Crystal, Space group, System, experimental value, Method, Remark, Result
CeLiBr5, C2/c, -, -, r2SCAN+rVV10, -, E_above_hull 71 meV atom⁻¹; E_coh 3.59 eV atom⁻¹; D_calc 3.83 g/cm³
Rh3Bi14, Fddd, (111) surface, -, r2SCAN, -, C adsorption energy (r2SCAN) 3.45 eV
GeZr3O8, I-42m, -, -, r2SCANh, -, calculated band gap 5.49 eV
P3121 BaZnO2(01-12) on F-43m GaSb(100), -, -, -, r2SCAN+rVV10, -, ideal work of separation (W_sep) 1.30 J/m2; closest atomic contact across the interface 1.90 angstrom; interfacial dipole energy -1.51 eV
rhombohedral BaTiO3, R3m, -, "static permittivity = 500 (trigonal perovskite, 173 to 203 K, approximate, below 100 MHz)", r2SCAN, -, static k value 38.9
Cd0.125Mg0.875S/ZnSe on GaAs(110), -, -, -, HSE06 + spin-orbit coupling, -, conduction band discontinuity ΔE_c (positive if higher in ZnSe) -0.354 eV; valence band discontinuity ΔE_v (positive if higher in Cd0.125Mg0.875S) -1.384 eV; calculated band gap of Cd0.125Mg0.875S 4.055 eV; calculated band gap of ZnSe 2.318 eV
RbUF5, P21/c, -, -, HSE06, -, maximum absolute site-projected moment within U spheres 1.66 μ_B
SrSc2Ni9, R-3m, -, -, r2SCAN, "metallic, and in good metals electrons carry most of the heat", bulk/shear modulus ratio 2.36; speed of sound (longitudinal) 5.60 km/s; v_t 2.91 km/s; average elastic wave velocity v_m 3.26 km/s; Debye temp. 406 K; minimum lattice thermal conductivity 1.1 W/(m K)
GaPt6Ni2, C2/m, -, -, r2SCAN, -, modulus of rigidity 78.3 GPa; Young's modulus E 211 GPa; Poisson ratio 0.34; D_calc 17.6 g/cm³; B 226 GPa; elastic anisotropy (universal index) 0.51
MnFeAu8Zn6, I4/mmm, -, -, r2SCAN, -, net magnetization 0.47 μB per atom
Cu3Au-type Pt3Cr, -, -, "ordered moment = 2.88 μB (for Cr, polarized neutron diffraction), ordered moment = 0.27 μB (Cu3Au (L1_2) type, for Pt, 298 K, antiparallel to Cr moment, neutron diffraction)", PBE, -, μ_spin(Cr) 2.75 μ_B; μ_spin(Pt) 0.05 μ_B
La8Co3Pt, P1, -, -, r2SCAN, -, 5d-projected electron count per Pt site in the occupied bands 8.8; band center ε_5d − E_F of occupied Pt states -3.75 eV
Ga3CoY2, Cm, -, -, r2SCAN, -, elastic stiffness constant C46 3.9 GPa
WTi, P2_1/m, -, -, r2SCAN, -, average QTAIM atomic volume of Ti 11.5 Å^3; average QTAIM atomic volume of W 20.7 Å^3
SnTa2Hf, P2_1/m, -, -, r2SCAN, -, formation energy from the elements -0.18 eV atom⁻¹
beta2-UNa2F6, -, -, -, r2SCAN+U, has imaginary modes, largest imaginary phonon frequency -74 cm⁻¹; maximum phonon wavenumber 483 cm⁻¹; frequency of the highest longitudinal optical (LO) mode at the Γ point 478 cm⁻¹